Computed values

With PET-MAD-S 1.6 (machine-learned potential), we obtain for Zr₂RuB (space group P6₃/mmc) a shear modulus (Hill average) of 61.57 GPa, a Young's modulus (Hill average) of 161.0 GPa, an elastic constant C11 of 197.0 GPa, an elastic constant C12 of 93.51 GPa, an elastic constant C13 of 105.1 GPa and an elastic constant C33 of 266.8 GPa. Calculations on ordered In₀.₅Ga₀.₅S (space group R3m) with PET-OMAD-S+D3(BJ) (machine-learned potential) yield a shear modulus (Hill average) of 18.84 GPa, a Young's modulus (Hill average) of 48.80 GPa, an elastic constant C11 of 88.09 GPa, an elastic constant C12 of 33.94 GPa, an elastic constant C13 of 18.66 GPa and an elastic constant C33 of 54.16 GPa. Calculations on In₂AlAs₂Sb (space group I4̄m2) with PBEsol yield a shear modulus (Hill average) of 26.32 GPa, a Young's modulus (Hill average) of 68.08 GPa, an elastic constant C11 of 97.06 GPa, an elastic constant C12 of 27.11 GPa, an elastic constant C13 of 42.91 GPa and an elastic constant C33 of 74.70 GPa. Calculations on LuBi₂O₄I (space group P4/mmm) with PBEsol yield a shear modulus (Hill average) of 43.52 GPa, a Young's modulus (Hill average) of 109.7 GPa, an elastic constant C11 of 168.7 GPa, an elastic constant C12 of 87.73 GPa and an elastic constant C13 of 36.66 GPa. Calculations on tetragonal TiH₂ with PET-OMAD-S (machine-learned potential) yield a shear modulus (Hill average) of 17.91 GPa, a Young's modulus (Hill average) of 51.53 GPa, an elastic constant C11 of 202.2 GPa, an elastic constant C12 of 98.25 GPa, an elastic constant C13 of 135.0 GPa and an elastic constant C33 of 135.7 GPa. Experimentally, KF (Fm-3m) at ambient pressure has a Young's modulus of 41 GPa and a C12 of 15.2 GPa (single crystal, 300 K). Experimentally, KF (NaCl type, Fm-3m) at ambient pressure has a C11 of 65.6 GPa (single crystal, 298 K). Experimentally, KF (cubic, Fm-3m) at ambient pressure has a C44 of 12.5 GPa (single crystal, 298 K). Experimentally, KF (rock salt, Fm-3m) at ambient pressure has a shear modulus of 16.7 GPa (295 K, Hill average of single-crystal constants, ultrasonic pulse). Calculations on carobbiite (KF) (at 5 GPa) with PBE yield a shear modulus (Hill average) of 20.71 GPa, a Young's modulus (Hill average) of 54.89 GPa, an elastic constant C11 of 113.2 GPa, an elastic constant C12 of 22.03 GPa and an elastic constant C44 of 11.43 GPa. With PET-OMat-S (machine-learned potential), we obtain for RhPtRuAl₃ (space group P4mm) a shear modulus (Hill average) of 92.48 GPa, a Young's modulus (Hill average) of 238.8 GPa, an elastic constant C11 of 285.5 GPa, an elastic constant C12 of 159.6 GPa, an elastic constant C13 of 120.8 GPa and an elastic constant C33 of 339.9 GPa. Calculations on AuGaO₂ (space group R3̄m) with PET-OMat-S (machine-learned potential) yield a shear modulus (Hill average) of 55.11 GPa, a Young's modulus (Hill average) of 147.4 GPa, an elastic constant C11 of 222.8 GPa, an elastic constant C12 of 91.39 GPa, an elastic constant C13 of 92.24 GPa and an elastic constant C33 of 402.9 GPa. Calculations on TiMoSi (space group P3m1) with PET-OMat-S (machine-learned potential) yield a shear modulus (Hill average) of 29.21 GPa, a Young's modulus (Hill average) of 81.83 GPa, an elastic constant C11 of 177.3 GPa, an elastic constant C12 of 97.69 GPa, an elastic constant C13 of 122.5 GPa and an elastic constant C33 of 219.0 GPa. With MACE-MPA-0 (machine-learned potential), we obtain for HfSiC₂ (space group P3m1) (remark: doubtful: it relaxed to a cell whose proportions differ from the given one's by over 8%) a shear modulus (Hill average) of 51.31 GPa, a Young's modulus (Hill average) of 139.2 GPa, an elastic constant C11 of 260.8 GPa, an elastic constant C12 of 154.5 GPa, an elastic constant C13 of 118.8 GPa and an elastic constant C33 of 186.4 GPa. With PET-OMAD-S (machine-learned potential), we obtain for TiV₂B₆ (space group R3̄m) a shear modulus (Hill average) of 231.4 GPa, a Young's modulus (Hill average) of 531.3 GPa, a highest zone-centre vibration of the computed cell of 953.4 cm⁻¹, an energy of mixing from TiB2 and VB2 in the P6/mmm structure of 2.937 meV/atom, a Poisson's ratio (Hill average) of 0.148 and a longitudinal speed of sound in a polycrystal of 10.56 km/s. When InN (P63mc) is measured, the C11 is 225 GPa (film, grazing-incidence inelastic x-ray scattering), the C13 is 108 GPa (film, grazing-incidence inelastic x-ray scattering) and the C33 is 265 GPa (film, grazing-incidence inelastic x-ray scattering). When unstrained InN (wurtzite, P63mc) is measured, the C12 is 104 GPa (300 K). Calculations on wurtzite InN (-1% uniaxial strain along [0001]) with PBEsol yield a shear modulus (Hill average) of 53.32 GPa, a Young's modulus (Hill average) of 141.6 GPa, an elastic constant C11 of 216.4 GPa, an elastic constant C12 of 109.4 GPa, an elastic constant C13 of 92.62 GPa and an elastic constant C33 of 214.7 GPa. With PET-OMAD-S (machine-learned potential), we obtain for NaTlO₂ (space group R3̄m) a shear modulus (Hill average) of 38.99 GPa, a Young's modulus (Hill average) of 100.2 GPa, an elastic constant C11 of 160.0 GPa, an elastic constant C12 of 69.54 GPa, an elastic constant C13 of 38.42 GPa and an elastic constant C33 of 109.3 GPa. With PET-OMAD-S (machine-learned potential), we obtain for YGa2 (space group P6/mmm) a shear modulus (Hill average) of 54.07 GPa, a Young's modulus (Hill average) of 130.1 GPa, an elastic constant C11 of 172.9 GPa, an elastic constant C12 of 53.71 GPa, an elastic constant C13 of 32.91 GPa and an elastic constant C33 of 101.2 GPa. With GFN1-xTB (tight binding), we obtain for ordered PbTe₀.₅Se₀.₅ (space group P4/mmm) a shear modulus (Hill average) of 48.01 GPa, a Young's modulus (Hill average) of 123.6 GPa, a Poisson's ratio (Hill average) of 0.288, a longitudinal speed of sound in a polycrystal of 4.199 km/s, a transverse speed of sound in a polycrystal of 2.293 km/s and an elastic Debye temperature of 250.0 K. Calculations on ZnZrO₃ (space group C2/m) with MACE-MPA-0+D3(BJ) (machine-learned potential) yield a shear modulus (Hill average) of 58.66 GPa and a Young's modulus (Hill average) of 152.8 GPa. Calculations on Pt₂NBr (space group P4̄m2) with PET-OMAD-S (machine-learned potential) yield a shear modulus (Hill average) of 26.72 GPa, a Young's modulus (Hill average) of 74.69 GPa, an elastic constant C11 of 167.8 GPa, an elastic constant C12 of 60.36 GPa, an elastic constant C13 of 117.8 GPa and an elastic constant C33 of 237.5 GPa. With PET-OMAD-S (machine-learned potential), we obtain for LaPb3 (space group Pm-3m) (at 2 GPa) a shear modulus (Hill average) of 8.08 GPa, a Young's modulus (Hill average) of 23.07 GPa, an elastic constant C11 of 54.46 GPa, an elastic constant C12 of 53.03 GPa, an elastic constant C44 of 23.60 GPa and a Poisson's ratio (Hill average) of 0.428. When unstrained SiC (3C (β), F-43m) is measured, the Poisson's ratio is 0.14. When unstrained SiC (β, F-43m) is measured, the shear modulus is 186 GPa. When unstrained SiC (β, zincblende, F-43m) is measured, the Young's modulus is 480 GPa. With PBEsol, we obtain for zinc-blende SiC (-2.4% biaxial strain in the (001) plane) a shear modulus (Hill average) of 191.3 GPa, a Young's modulus (Hill average) of 457.4 GPa, an energy relative to the unstrained cell of 17.18 meV/atom, a mean in-plane stress, positive in tension of -11.24 GPa and a Poisson's ratio (Hill average) of 0.196. Calculations on Ga₃Sb₂As (space group I4̄m2) with PET-OMAD-S (machine-learned potential) yield a shear modulus (Hill average) of 30.04 GPa, a Young's modulus (Hill average) of 75.77 GPa, an elastic constant C11 of 98.45 GPa, an elastic constant C12 of 20.73 GPa, an elastic constant C13 of 39.38 GPa and an elastic constant C33 of 79.86 GPa. Calculations on GaBP₂ (space group P4̄m2) with PBEsol yield a shear modulus (Hill average) of 83.86 GPa, a Young's modulus (Hill average) of 203.5 GPa, an elastic constant C11 of 235.8 GPa, an elastic constant C12 of 35.46 GPa and an elastic constant C13 of 73.65 GPa. Calculations on ordered Sn₀.₂₅Si₀.₇₅ (space group R3m) with PET-OMAD-S (machine-learned potential) yield a shear modulus (Hill average) of 34.45 GPa, a Young's modulus (Hill average) of 88.72 GPa, an elastic constant C11 of 120.3 GPa, an elastic constant C12 of 45.76 GPa, an elastic constant C13 of 40.70 GPa and an elastic constant C33 of 131.5 GPa. Calculations on Hf2NbO6 (space group P-3m1) with MACE-MPA-0 (machine-learned potential) yield a shear modulus (Hill average) of 101.2 GPa, a Young's modulus (Hill average) of 270.0 GPa, an elastic constant C11 of 414.0 GPa, an elastic constant C12 of 180.4 GPa, an elastic constant C13 of 234.0 GPa and an elastic constant C33 of 324.8 GPa. When InP (F-43m) at ambient pressure is measured, the shear modulus is 34.3 GPa (isotropic average of measured elastic constants) and the C44 is 45.6 GPa (298 K). When InP (zincblende, F-43m) at ambient pressure is measured, the Young's modulus is 93.8 GPa (isotropic polycrystal average), the C11 is 101.1 GPa (300 K) and the C12 is 56.1 GPa (300 K). With PBEsol, we obtain for zinc-blende InP (space group F-43m) (at 1 GPa) a shear modulus (Hill average) of 32.25 GPa, a Young's modulus (Hill average) of 84.13 GPa, an elastic constant C11 of 99.08 GPa, an elastic constant C12 of 57.89 GPa and an elastic constant C44 of 43.57 GPa.